compound  space group  system  experiment  theory  remark  result
monoclinic plumbic oxide  C2/m, #12  under 3 GPa  PbO2 (P42/mnm) at ambient pressure: volume 13.88 Å³/atom (diffraction)  r2SCAN+SOC  -  cell volume per atom 14 Å³/atom
orthorhombic Cs$_{4}$TlBi$_{3}$  Pmm2, #25  -  -  r2SCAN+rVV10  -  cell volume per atom 50 Å³/atom
tetragonal CsBrF  I4/mmm, #139  -  -  r2SCAN+rVV10  -  size of the Br NMR quadrupolar coupling C$_{Q}$ 709 MHz; highest ν$_{NQR}$(Br) 354 MHz; EFG tensor eigenvalue V$_{zz}$ for F 5.30 ×10²¹ V/m²; F quadrupolar asymmetry parameter η$_{Q}$ 0.00
Mg4SnGe  P4/mmm  -  -  DFT (r2SCAN)  -  elastic stiffness C11 106 GPa; elastic stiffness C12 19.4 GPa; elastic stiffness C13 23.9 GPa; elastic stiffness C33 104 GPa; elastic stiffness C44 42.7 GPa; elastic stiffness C66 40.2 GPa
hexagonal ordered Li$_{3}$As$_{0.5}$Sb$_{0.5}$  P$\bar{6}$m2, #187  -  -  DFT (PBEsol)  -  electron effective mass 0.28 mₑ
spinel CuRh$_{2}$Se$_{4}$  -  -  -  DFT (r2SCAN)  -  3d orbital population per Cu atom (occupied states) 9.7; occupied Cu 3d band center relative to the Fermi level -2.60 eV; 4d orbital population per Rh atom (occupied states) 8.0; occupied Rh 4d band center relative to the Fermi level -2.70 eV; 4p orbital population per Se atom (occupied states) 4.4; occupied Se 4p band center relative to the Fermi level -3.71 eV
Rh4Ir5  Immm  -  -  DFT (r2SCAN)  -  ħω_p 8.46 eV; root-mean-square Fermi velocity 6.22 ×10⁵ m/s; ρ$_{0}$ × λ 4.56 ×10⁻¹⁶ Ω m²; ħω_p,min 7.99 eV; maximum plasma energy ħω_p 9.12 eV; figure of merit ρλ along the optimal transport axis 3.86 ×10⁻¹⁶ Ω m²
monoclinic Y$_{2}$BiH$_{3}$  C2/m, #12  -  -  DFT (r2SCAN)  -  electron effective mass at 6° from the c axis 0.33 mₑ; effective mass of electrons at an angle of 6° to the normal of the (100) plane 0.55 mₑ; electron effective mass along b 0.77 mₑ
rhombohedral Sr$_{3}$Cr(BO$_{3}$)$_{3}$  R$\bar{3}$, #148  300 K  -  r2SCAN+U  -  median mean free path of heat-carrying phonons 31 nm; thermal-conductivity-weighted median phonon group velocity 3.3 km/s; median heat-carrier lifetime 8.4 ps
tetragonal Mg$_{4}$Ag$_{5}$Sn  P4/mmm, #123  -  -  DFT (r2SCAN)  -  elastic stiffness C11 83.9 GPa; elastic stiffness C12 68.0 GPa; elastic stiffness C13 61.5 GPa; elastic stiffness C33 93.4 GPa; elastic stiffness C44 44.9 GPa; elastic stiffness C66 44.6 GPa
cubic BaSrMgTeO$_{6}$  F$\bar{4}$3m, #216  -  -  r2SCANh  -  computed direct band gap 4.20 eV; computed SOC-corrected band gap 4.20 eV; mass per unit volume 6.10 g/cm³; formation energy ΔE$_{cp}$ relative to the most competing phases 10 meV atom⁻¹
orthorhombic TiMoSi  Pnma, #62  -  -  DFT (r2SCAN)  -  unscreened plasma energy of the conduction electrons 3.21 eV; minimum Drude plasma frequency over polarization directions 2.93 eV; ħω of the lowest plasmon 20.43 eV; solar absorptance of an opaque sample 43 %; light transmittance τ$_{v}$ of a 10 nm layer 18 %; width of the hyperbolic region 0.00 eV
triclinic ordered Al$_{2}$PI$_{1.625}$Br$_{1.375}$  P1, #1  -  -  PBE0  -  computed band-gap energy 3.8 eV
Ru3PtAl4  Pmmm  -  -  DFT (r2SCAN)  -  ρλ figure of merit along the worst transport axis 13.8 ×10⁻¹⁶ Ω m²
orthorhombic CaRhPt  Imma, #74  -  -  DFT (r2SCAN)  -  reflectance (λ = 450 nm) 61 %; reflectance (λ = 550 nm) 65 %; reflectance (λ = 633 nm) 68 %; reflectance (λ = 650 nm) 69 %
orthorhombic Na$_{2}$FeAlO$_{4}$  C222$_{1}$, #20  neutral missing oxygen atom, O-rich regime  -  r2SCAN+U  -  defect formation enthalpy ΔH$_{f}$ 5.7 eV
monoclinic Zr$_{2}$CoGa$_{2}$  C2/m, #12  -  -  DFT (r2SCAN)  metallic, and in good metals electrons carry most of the heat  bulk/shear modulus ratio 1.97; P-wave velocity V$_{P}$ 5.36 km/s; transverse acoustic velocity 2.95 km/s; average sound velocity 3.29 km/s; characteristic Debye temperature Θ 378 K; κ$_{ph}$,min 0.94 W/m·K
orthorhombic LiNH$_{2}$SO$_{3}$  Pca2$_{1}$, #29  -  -  hybrid DFT (HSE06)  -  computed band-gap energy 7.5 eV
melt-quenched amorphous Y$_{15.8}$Si$_{13.6}$Al$_{4.8}$Ti$_{2.6}$O$_{63.2}$  -  -  -  hybrid DFT (HSE06)  a learned potential made the glass  computed E$_{g}$ including tail states 5.169 eV
Li4Ce3USe8  R-3m  -  -  DFT (r2SCAN)  -  Ce-site μ$_{spin}$ magnitude (incl. SOC) 1.03 μB; U-site μ$_{spin}$ magnitude (incl. SOC) 2.48 μB; net spin moment μ$_{S}$ from a spin-orbit calculation 5.86 μB per formula unit
Ba5Sr3  Pmm2  -  -  DFT (r2SCAN)  metallic, and in good metals electrons carry most of the heat  bulk/shear modulus ratio 1.51; P-wave velocity V$_{P}$ 2.42 km/s; transverse acoustic velocity 1.44 km/s; average sound velocity 1.59 km/s; characteristic Debye temperature Θ 119 K; κ$_{ph}$,min 0.19 W/m·K
AlB$_{2}$ (10$\bar{1}$1) (P6/mmm)/HfO$_{2}$ (110) (Pca2$_{1}$)  -  -  -  r2SCAN+rVV10  this method failed a lab check: work of separation  ideal work of separation 1.80 J/m^2
orthorhombic Mn$_{2}$CoIn  Imm2, #44  -  -  DFT (r2SCAN)  -  cell volume per atom 15 Å³/atom
NaLaNiWO6  P21/m  (010) surface, ending in half a plane of O over NaLaNiWO2, from the bulk band edges  -  r2SCAN+U  -  surface electron affinity 3.1 eV